Simulation summary

- hexagonal MoReSi2 (P-6m2, hexagonal), gap: HSE06, wavelength: 193, period: 100, width: 30, height: 150: Meep, on r2SCAN wire-grid polarizer extinction ratio at 193 nm 28.2 dB, transmittance of the wire-grid polariser at a wavelength of 193 nm 32 %
- monoclinic Sc4OsCl4 (C2/c, monoclinic), at 600 K: r2SCAN κ_ph 1.5 W/m-K, isotopically pure lattice thermal conductivity 1.5 W/m-K, polycrystalline lattice thermal conductivity (100 nm grain size) 1.3 W/m-K, thermal diffusivity α (lattice only) 0.80 mm²/s, constant-volume volumetric heat capacity ρc_v 1.85 MJ/(m³ K), heat-capacity-weighted anharmonic phonon linewidth as a percentage of frequency 4.4
- monoclinic Ag2CuAlO4 (P2/m, monoclinic): r2SCAN shifted to the HSE06 gap computed absorption onset relative to the band gap 0.57 eV, photon energy at which the direct absorption coefficient reaches 10 μm⁻¹ 2.06 eV, α at 589 nm (direct transitions only) 13 per μm, maximum theoretical PV efficiency for a 0.5-micrometer-thick absorber (direct absorption only) 15.4 %
- cinnabar-type HgSe, As-on-Se substitution (As_Se): r2SCAN+rVV10 with HSE06 band edges (remark: further charges may be stable) (−/+) defect level above the top of the valence band 0.48 eV, (−/+) defect level below the bottom of the conduction band 0.94 eV
- monoclinic Sr8PdPt2 (C2/m, monoclinic): r2SCAN elastic constant C11 44.0 GPa, elastic constant C12 21.0 GPa, elastic constant C13 16.3 GPa, elastic constant C22 39.1 GPa, elastic constant C23 13.8 GPa, elastic constant C33 36.2 GPa
- rhombohedral TiV(PO4)3 (R3c, rhombohedral): r2SCAN computed energy band gap 1.6 eV
- delafossite CuGaO2 (R-3m): vdW-DF-cx enthalpy of formation -1.4 eV per atom
- monoclinic H2Pb2SOI2 (Cm, monoclinic): r2SCAN (remark: doubtful: it includes the strain energy of another functional's geometry) enthalpy of formation -0.8 eV per atom
- HfZrO4 (Pc, monoclinic), Ga–Ta complex (Ga_Hf–Ta_Hf), an ordered alloy: HSE06 (0/+) defect level above the top of the valence band 0.71 eV, (0/+) defect level below the bottom of the conduction band 4.87 eV, (−/0) defect level above the top of the valence band 4.92 eV, (−/0) defect level below the bottom of the conduction band 0.66 eV, (2−/−) defect level above the top of the valence band 5.12 eV, (2−/−) defect level below the bottom of the conduction band 0.46 eV
- amorphous Ge33In11Te56: r2SCAN with HSE06's shift (remark: a learned potential made the glass; this method failed a lab check: Tauc gap, between like materials) computed band gap energy by the Tauc method 0.400 eV
- CrVO4-type FeVO4: r2SCAN+U site magnetic moment (max.) 3.99 μ_B, volume magnetization μ_0M 0.00 T, E(lowest non-FM order) − E(FM) -23.1 meV per magnetic atom [observed: FeVO4 (P-1): ordered moment 4.51 μB (for Fe, the largest of three sites, along the ellipse's major axis, at 2 K, by neutron diffraction)]
- hexagonal LaZn3 (P63/mmc, hexagonal): PET-MAD-S 1.6 (machine-learned potential) enthalpy of formation -0.4 eV per atom